DFT results

We ran r2SCAN+rVV10 and r2SCAN on TlTbP2Se6 (space group P21) and found that its mean energy of the longitudinal polar phonons is 15 meV.
When the (021) surface of Rb3Ti2Cl9 (space group Cmc21) (ending in Cl over Rb, from the bulk band edges) is calculated with r2SCAN+U+rVV10, the surface electron affinity χ is 3.51 eV.
When AlGeP (space group P3m1) is calculated with DFT-LDA, the electron effective mass is 0.34 mₑ.
When Sr3Mg2Ga9 (space group Immm) is calculated with r2SCAN meta-GGA, the real part of the dielectric function at 633 nm is 5.2 and the imaginary part of the dielectric constant at a wavelength of 633 nm is 31.
When monoclinic Ge2In2O7 is calculated with r2SCANh, the ΔE_f is -1.85 eV/atom.
When HITeTi (space group R3m) is calculated with r2SCAN+rVV10 shifted to the HSE06 gap, the calculated absorption threshold measured from the band-gap energy is 0.52 eV, the direct-transition absorption onset at α = 10 × 10⁴ cm⁻¹ is 2.13 eV, the α at 589 nm (direct transitions only) is 8.8 per μm and the ideal PCE at 0.5 μm absorber thickness (direct transitions only) is 15.6 %.
We ran r2SCAN meta-GGA on intermetallic MoNiGa (space group Imma) and found that its ΔE_f is -0.24 eV/atom.
When the intermetallic BaGa4(100) surface (space group I4/mmm) (film thickness 11.3 Å) is calculated with DFT (PBEsol), the electron work function is 3.60 eV.
When intermetallic YPtAl2 (space group Cmcm) is calculated with r2SCAN meta-GGA, the yttrium 4d density of states at the Fermi energy per eV per yttrium atom is 0.55, the platinum 5d density of states at the Fermi energy per eV per platinum atom is 0.13 and the aluminum 3p density of states at the Fermi energy per eV per aluminum atom is 0.24.
When TaCoP (space group Pnma) is calculated with r2SCAN meta-GGA, the average atomic basin volume of tantalum from Bader analysis is 12.8 Å³, the average atomic basin volume of cobalt from Bader analysis is 10.4 Å³ and the average atomic basin volume of phosphorus from Bader analysis is 14.4 Å³.
When Ta on Zr's site in amorphous Zr2Al2O7 is calculated with HSE06 hybrid DFT (remark: this method missed its lab check; a learned potential made the glass; only 3 of 6 sites gave a value), the 1σ site-to-site variation in the vertical trap level above E_V, charge state change +1 to 0 is 0.39 eV.
We ran r2SCAN meta-GGA on intermetallic TaMnRh2 (space group I4/mmm) and found that its mean atomic volume is 14.9 Å³ per atom.
We ran HSE06 hybrid DFT on C14H12N2O2 (space group P2_1/c) and found that its calculated bandgap is 2.83 eV.
We ran r2SCAN+U on the cobalt vanadium oxide CoV2O6 (space group C2/c) and found that its magnetic moment on the cobalt atom is 2.58 μB and its magnetic moment on the vanadium atom is 0.05 μB. In the lab, CoV2O6 (C2/m) shows an ordered moment of 4.77 μB (for Co, 4 K, neutron powder diffraction).
When Y2OsB6 (space group Pbam) is calculated with r2SCAN meta-GGA, the absorption cross section per unit volume of a small sphere in water from 400 to 700 nm is 9.3 μm²/μm³ and the absorption cross section per unit volume of a small sphere in water from 700 to 1350 nm is 3.0 μm²/μm³.
We ran rev-vdW-DF2 on a sheet of InGaSe2 (two layers, parallel, Se over Se) and found that its interlayer binding energy of the bilayer is 0.158 J/m2.
We ran r2SCAN meta-GGA on GeLa2Si2 (space group C2/m) and found that its V_zz(Ge) is -11.9 ×10²¹ V/m², its EFG asymmetry parameter η at the Ge site is 0.38, its magnitude of the Ge quadrupole coupling constant is 56.3 MHz and its Ge NQR frequency ν_NQR (highest line) is 9.27 MHz.
When the barium vanadium manganese phosphide BaVMnP2 (space group I-4m2) is calculated with r2SCAN meta-GGA (remark: doubtful), the near-Fermi-level density of states (DOS, window half-width ≈ 0.4 eV) is 0.335 states/eV per atom, the spin polarization ratio near the Fermi energy is -72.72 % and the largest single-site spin moment (m_max) is 3.671 μB.
We ran r2SCAN+U on the potassium manganese molybdenum oxide KMnMo2O8 (space group P-1) and found that its electron effective mass along an axis tilted 7 degrees from [01−1] is 8.1 mₑ and its electron effective mass at 17° from the normal to the bc plane is 18 mₑ.
We ran r2SCAN meta-GGA on intermetallic GdZnIn (space group P6_3/mmc) and found that its (ρλ)_max (worst transport axis) is 23.2 ×10⁻¹⁶ Ω m² and its current spin polarisation P is -24 %.
When the lanthanum iridium boride La2Ir5B4 (space group Fmmm) is calculated with r2SCAN meta-GGA, the mean atomic volume is 14.5 Å³ per atom.
We ran r2SCAN with HSE06 band edges on the largely disordered Ca/a-ZrO2 interface (remark: a learned potential made the glass; doubtful) and found that its p-SBH is 4.414 eV.
When the strontium nickel silver antimonide Sr2Ni3AgSb4 (space group P-4m2) is calculated with r2SCAN meta-GGA, the modulus of rigidity (G) is 30.9 GPa, the Young modulus is 82.0 GPa, the Poisson coefficient is 0.32, the theoretical density is 7.20 g/cm³, the modulus of hydrostatic compression is 77.7 GPa and the elastic anisotropy index Aᵁ is 0.01.
When Ba11W4O23 (space group P1) is calculated with r2SCAN meta-GGA, the average atomic basin volume of barium from Bader analysis is 24.2 Å³, the average atomic basin volume of tungsten from Bader analysis is 9.0 Å³ and the average atomic basin volume of oxygen from Bader analysis is 15.2 Å³.
We ran r2SCAN meta-GGA on the cesium iron arsenide CsFe2As2 (space group I4/mmm) and found that its mean atomic volume is 24.3 Å³ per atom.
We ran r2SCAN meta-GGA on the rubidium lithium vanadium oxide Rb2LiVO4 (space group Cmc2_1) and found that its square root of the a-axis mean-square displacement of Rb at 298 K is 0.145 Å, its square root of the b-axis mean-square displacement of Rb at 298 K is 0.151 Å, its square root of the c-axis mean-square displacement (MSD) of Rb at 298 K is 0.139 Å, its square root of the a-axis mean-square displacement of Li at 298 K is 0.133 Å, its square root of the b-axis mean-square displacement of Li at 298 K is 0.142 Å and its square root of the c-axis mean-square displacement (MSD) of Li at 298 K is 0.133 Å.
When BaO8P2Zr (space group P-3) is calculated with r2SCAN meta-GGA, the ab-plane hole mass is 5.3 mₑ and the hole effective mass along the c axis is 12 mₑ.
When NSSc2 (space group P6_3/mmc) is calculated with r2SCAN meta-GGA, the free-carrier plasma frequency is 3.83 eV, the RMS Fermi velocity is 4.39 ×10⁵ m/s, the figure of merit ρ_0λ is 15.2 ×10⁻¹⁶ Ω m², the ħω_p,min is 1.54 eV, the Drude plasma energy (maximum over directions) is 4.56 eV and the product of resistivity and electron mean free path along the most favourable axis is 10.8 ×10⁻¹⁶ Ω m².
When the barium lutetium oxide Ba3Lu2O6 (space group I4/mmm) is calculated with r2SCAN meta-GGA, the mean atomic volume is 18.0 Å³ per atom.
When GeMnO6Te (space group P-31c) is calculated with r2SCAN+U, the average on-site force constant of Mn is 100 N/m, the average on-site force constant of Ge is 441 N/m, the average on-site force constant of Te is 775 N/m and the average on-site force constant of O is 256 N/m.
When Sr3BiN(110) with a BaMgF4(010) overlayer is calculated with r2SCAN+rVV10, the work of separation is 0.70 J/m2, the minimum distance across the interface d_min is 2.40 Å and the interface dipole is 0.46 eV.
When the iridium platinum silicide IrPtSi4 (space group Fddd) is calculated with BEEF-vdW, the near-Fermi-level density of states (DOS, window half-width ≈ 0.4 eV) is 0.211 states/eV per atom.